Calculated properties

ZrTiHf2N4 [P2/m] by GGA-PBEsol => min. optical phonon freq. at Γ (imag. as negative) 119.2 cm⁻¹, electron-phonon coupling parameter 0.726, electron MFP at 300 K 4.470 nm
CdLi2SiSe3Te [Cm] by PET-OMat-S (machine-learned potential) => cell volume per atom 26.0 A^3/atom
In2Cu9Ge [P4/mmm], +2% biaxial strain in the (110) plane by optB88-vdW => mean density of states in a window of roughly ±0.4 eV centred on E_F 0.309 states/eV per atom
La2Cu2AlInGa4 [Pmm2], +1.5% biaxial strain in the (100) plane, other dimensions held by GGA-PBEsol => mean density of states in a window of roughly ±0.2 eV centred on E_F 0.287 states/eV per atom, strain energy E_s 5.400 meV per atom, average in-plane stress (tensile positive) 2.884 GPa
NiVP2O8 [P21/m] by r2SCAN+U => bulk modulus K 73 GPa
Ta4CaO11 [P6322] by HSE => theoretical band gap 5.15 eV [experiment: band gap = 4.4 eV (powder)]
C8H16BrCoN4O5 [P21/m] by r2SCAN+rVV10 => avg. Bader charge (N) -0.62 e, avg. Bader charge (H) 0.21 e, avg. Bader charge (Co) 1.28 e, avg. Bader charge (C) 0.30 e, avg. Bader charge (O) -0.82 e, avg. Bader charge (Br) -0.49 e
BaMnF4 (barium manganese tetrafluoride) [Cmc21] by PBEsol+U (remark: without LO-TO splitting) => top zone-centre optical mode 435 cm⁻¹
ThNI (thorium nitride iodide) [P4/nmm] by r2SCAN+rVV10 => density of states effective mass for electrons 1.1 m0, conduction band effective density of states N_c at 300 K 2.7e+19 cm⁻³, energy offset of the second conduction band from the first 0.55 eV, effective mass of a hole (m*_h) 1.2 m0, hole DOS effective mass 5.0 m0, valence-band effective DOS at 300 K 2.8e+20 cm⁻³
zincite (zinc(II) oxide), H–S complex (H_i–S_O) by HSE => defect magnetic moment μ in the q = +1 state 0 μB
NaCs2AsO4 [P21/m] by HSE => high-frequency relative permittivity 2.68, n 1.64, birefringence magnitude 0.013, electronic zero-frequency reflectivity R(0) 0.058, electronic polarisability 13.2 Å³ per formula unit
Ba2RhPt3Sn4 [P-4m2] by r²SCAN => zz component of the Ba electric-field-gradient tensor in its principal axis system -1.92 ×10²¹ V/m², (V_xx − V_yy)/V_zz at the Ba site 0.72, Ba quadrupolar coupling magnitude 11.0 MHz, highest Ba NQR frequency 5.94 MHz, zz component of the Rh electric-field-gradient tensor in its principal axis system 4.49 ×10²¹ V/m², (V_xx − V_yy)/V_zz at the Rh site 0.00
4H hexagonal elemental silver by LDA => min. optical phonon freq. at Γ (imag. as negative) 54.11 cm⁻¹
MnTa [Pm-3m] by r²SCAN => reflectance (λ = 450 nm) 60 %, reflectance (λ = 550 nm) 59 %, reflectance (λ = 633 nm) 58 %, reflectance (λ = 650 nm) 58 %
Ba2CaCu4O8 [Cmmm] by r²SCAN => C44 11.4 GPa, C55 76.9 GPa, C66 62.5 GPa
GaN–In0.0625Al0.1875Ga0.75N heterointerface, strained to In0.0625Al0.9375N (0001) by HSE06 + spin-orbit coupling => conduction-band edge of the second layer above that of the first layer 0.0156 eV, theoretical energy gap of the first layer 3.30 eV, theoretical energy gap of the second layer 3.36 eV
TiN(100)/NaTmS2(10-11) junction by r2SCAN+rVV10 (remark: this method failed a lab check: work of separation) => work of separation 0.491 J/m^2
HgCdMg2SSe3 [Amm2] by GGA-PBEsol (remark: doubtful) => static dielectric constant κ 10.9
InCu3Ag2 [Cm], (010) facet, 4.6 Å film by GGA-PBEsol => work function φ 4.34 eV
Au2V [Cmcm], -4.5% uniaxial strain along [100] by LDA => mean density of states in a window of roughly ±0.4 eV centred on E_F 0.936 states/eV per atom, maximum spin magnetic moment on a single atom 1.829 μB
zinc-blende cobalt mononitride by PBEsol+DMFT => largest long-lived d-shell local moment in the paramagnetic state 0.293 μB, instantaneous d-shell moment (maximum over sites) 1.639 μB, mass enhancement m*/m 1.458
CaSr3Ba2Te6 [C2/m] by r2SCAN+rVV10 and r2SCAN => Fröhlich electron-phonon coupling parameter for holes 1.78, polaron binding energy E_p (holes) 36 meV, polaronic hole mass 0.75 m0, average LO phonon energy 20 meV
LaIrSi [P213] by AM05 => mean density of states in a window of roughly ±0.4 eV centred on E_F 0.408 states/eV per atom
diamond cubic elemental silicon [Fd-3m], Si–S complex (Si_i–S_Si) by HSE (remark: S_Si–Si_i(0) has rearranged away from the named sites) => E_bind ((S_Si-Si_i)⁰ formed from S_Si⁰ + Si_i⁰, energy released on pairing) 4.21 eV
CaFe4P12 [Im-3] by r²SCAN => iron 3d occupation number per atom 7.1, iron 3d band centre (filled states only, Fermi level at zero) -1.56 eV, phosphorus 3p occupation number per atom 3.5, phosphorus 3p band centre (filled states only, Fermi level at zero) -3.98 eV
HgCdTeSe [R3m], holes by HSE06 + spin-orbit coupling => Seebeck coefficient at 600 K and a carrier concentration of 1e+18 cm⁻³ 4 μV K⁻¹, Seebeck coefficient at 600 K and a carrier concentration of 1e+19 cm⁻³ 229 μV K⁻¹, Seebeck coefficient at 600 K and a carrier concentration of 1e+20 cm⁻³ 120 μV K⁻¹
Al5Mo [P321] by r²SCAN => lightness (L*) 79, color coordinate a* 0.00, CIE 1976 b* coordinate 1, chroma in the CIE L*a*b* colour space 1
Al3GaTe6 [Pm] by r²SCAN => bulk modulus K 26 GPa
RbBTiO4 [F-43m] by SCAN (remark: doubtful) => electron band mass 4.63 m0
Zn2PtTi3 [P4mm] by r²SCAN => PDOS(E_F) of titanium 3d orbitals per eV per atom of Ti 0.88, PDOS(E_F) of platinum 5d orbitals per eV per atom of Pt 0.15, PDOS(E_F) of zinc 3d orbitals per eV per atom of Zn 0.013
AlPt7Sr2P3 [I-4m2] by r²SCAN => Drude plasma energy ħΩ_p 2.40 eV, square root of the mean-square Fermi velocity 3.50 ×10⁵ m/s, ρ·λ 31.7 ×10⁻¹⁶ Ω m², ħω_p,min 0.73 eV, highest plasma frequency ω_p in any direction 2.89 eV, product of bulk resistivity and mean free path (ρ_0λ) along the optimal axis 22.1 ×10⁻¹⁶ Ω m²
BaBi2O5 [Cmcm], (021) surface, ending in O over Ba by r²SCAN => surface relaxation Δz of the outer O atoms (relative to the slab center, outward positive) -0.12 Å